compound; space group; case; method; remark; result; measured
YBaGe2; P21/c, no. 14; -; DFT (r2SCAN); -; magnetic moment 0.00 μB per atom; -
Si2GeSn; Pmm2; -; DFT-LDA; -; density of states within about 0.2 eV of the Fermi level 0.075 states/eV per atom; -
PdSr2RaO5; Immm, no. 71; uniaxial strain ε = +1.6% along [010]; DFT (r2SCAN); -; "density of states within about 0.2 eV of the Fermi level 0.221 states/eV per atom; energy relative to the unstrained cell 2.011 meV/atom; uniaxial stress, positive in tension 2.694 GPa"; -
BiYO4; P21/c, no. 14; -; r²SCAN+SOC; "The undoped crystal's own electrons and holes change the coefficient by 10 μV/K or more up to 10¹⁸ per cm³ at 900 K, and the second set's often at heavier doping and lower temperature too. Those values hang on the gap, and on giving electrons and holes the same relaxation time. r2SCAN usually makes a gap too narrow. HSE06 gives these bands a gap of 2.29 eV; The holes are so heavy that they may hop rather than move in bands, which the calculation assumes"; "undoped conductivity over relaxation time (best conducting, 900 K) 0.0024 ×10¹⁸ per Ω m s; undoped conductivity over relaxation time (second, 900 K) 0.0020 ×10¹⁸ per Ω m s; undoped conductivity over relaxation time (third, 900 K) 0.0017 ×10¹⁸ per Ω m s"; -
Al2Ir2Fe2MnTi; Fmm2, no. 42; -; DFT (PBEsol); -; volume 12.7 Å³ per atom; -
PuBa2Cs3O6; C2/m, no. 12; -; r²SCAN+U; -; "energy above hull 0.0 meV/atom; density 6.45 g/cm³"; -
D019 GaFe3; P63/mmc, no. 194; -; PET-OMat-S (machine-learned potential); -; volume 12.2 Å³ per atom; GaFe3 (Pm-3m): volume 12.45 Å³/atom (diffraction)
Cu2Cr4CN; Pmm2, no. 25; uniaxial ε_[001] = +1.5%, ε_⊥ = 0; DFT (r2SCAN); doubtful; "density of states within about 0.2 eV of the Fermi level 0.637 states/eV per atom; spin polarisation near the Fermi level 31.47 %; largest spin moment on one atom 2.744 μB"; -
PdCd6O8; Fm-3m, no. 225; -; DFT (r2SCAN); -; electron effective mass 0.23 electron masses; -
V8Mn2Co; C2/m; -; DFT (r2SCAN); -; "mean Bader charge (V) 0.40 e; mean Bader charge (Mn) -0.96 e; mean Bader charge (Co) -1.26 e"; -
YAlF6; Fm-3m; Al on Y's site, in the growth that favours it most; r²SCAN with HSE06 band edges; further charges may be stable; formation energy with Fermi level in mid gap 1.28 eV; -
Bi4Hg2YbEu; I4mm, no. 107; -; r²SCAN+rVV10; -; states at Fermi level with spin-orbit coupling 0.59 per eV per atom; -
In4Ir; Im-3m, no. 229; -; DFT (r2SCAN); -; volume 24.3 Å³ per atom; -
GaSr2Ge3; Cm, no. 8; -; DFT (r2SCAN); -; "plasma frequency 3.20 eV; rms Fermi velocity 5.51 ×10⁵ m/s; resistivity times mean free path 27.4 ×10⁻¹⁶ Ω m²; lowest plasma frequency 2.76 eV; highest plasma frequency 3.57 eV; resistivity times mean free path along best axis 23.2 ×10⁻¹⁶ Ω m²"; -
In2Pd5Ge; Pbam, no. 55; -; DFT (r2SCAN); -; "mean Bader charge (Pd) -0.39 e; mean Bader charge (In) 0.75 e; mean Bader charge (Ge) 0.43 e"; -
Pt2BaAs; I-42d, no. 122; pressure: 1 GPa; HISS; -; volume 27.2 Å³ per atom; -
cobalt(II) orthosilicate; Fd-3m, no. 227; -; r²SCAN+U; -; magnetic moment 0.86 μB per atom; -
VYS3; Pnma, no. 62; -; r²SCAN+SOC; -; "orbital moments (spins along c, V) -0.031 μB; orbital moments (spins along b, V) -0.030 μB"; -
La3(BO3)S3; P-1; at 600 K; DFT (r2SCAN); -; "lattice thermal conductivity within one 100 nm grain (a) 1.4 W/(m K); lattice thermal conductivity within one 100 nm grain (b) 1.1 W/(m K); lattice thermal conductivity within one 100 nm grain (c) 1.2 W/(m K)"; -
HgCrO2; R-3m, no. 166; parallel magnetic moments; DFT (PBEsol); -; magnetic moment 0.59 μB per atom; -
β-gallium(III) oxide; C2/m, no. 12; Be-Ca pair (Be_Ga–Ca_Ga); PBE0; -; "transition level above valence band (0/-1) 1.94 eV; transition level above valence band (-1/-2) 2.23 eV"; -
zincblende cadmium selenide; -; -1.2% equibiaxial strain in (110); PET-OMAD-S (machine-learned potential); -; volume 27.8 Å³ per atom; unstrained CdSe (P63mc): volume 28.05 Å³/atom (diffraction)
MnP4O11; P21/c, no. 14; -; r²SCAN+U; -; computed least direct gap 4.55 eV; -
VLi2RbSe4; I-42m, no. 121; -; r²SCAN+rVV10; -; "energy above hull 69 meV/atom; cohesive energy 3.59 eV/atom; density 3.68 g/cm³"; -
NbTeSe; P-3m1, no. 164; -; HSE06+D3(BJ); -; formation energy -0.70 eV per atom; -
K3F2Br; Immm, no. 71; (100) facet, film 12.8 angstroms in thickness; rev-vdW-DF2; doubtful: it includes the strain energy of another functional's geometry; surface energy 0.36 J/m²; -
Ni2La3As2N3; I4/mmm, no. 139; -; DFT (r2SCAN); -; "quadrupole coupling size (As) 103 MHz; highest NQR line (As) 51.5 MHz"; -
Ca2GeSb2; Cmc21, no. 36; -; hybrid DFT (HSE06); -; volume 29.2 Å³ per atom; -
ZnSrPF; P4/nmm, no. 129; -; DFT (r2SCAN); -; "vibrational free energy (50 K) 36 meV/atom; vibrational free energy (100 K) 32 meV/atom; vibrational free energy (200 K) 16 meV/atom; vibrational free energy (298 K) -11 meV/atom; vibrational free energy (600 K) -135 meV/atom; vibrational free energy (1000 K) -359 meV/atom"; -
CrCm2O6; C2/c; -; r²SCAN shifted to the HSE06 gap; -; "refractive index at 589 nm (at 15° from c) 2.50; refractive index at 589 nm (along b) 2.51; refractive index at 589 nm (at 32° from a) 2.54"; -
Pd6LaSi4; P-6m2, no. 187; -; DFT (r2SCAN); -; "resistivity at 300 K (a) 41 μΩ cm; resistivity at 300 K (c) 22 μΩ cm"; -
PdPoCl2; P21/m, no. 11; -; r²SCAN+rVV10; -; "energy above hull 0.0 meV/atom; cohesive energy 3.07 eV/atom; density 6.65 g/cm³; formation energy with spin-orbit coupling -0.647 eV/atom"; -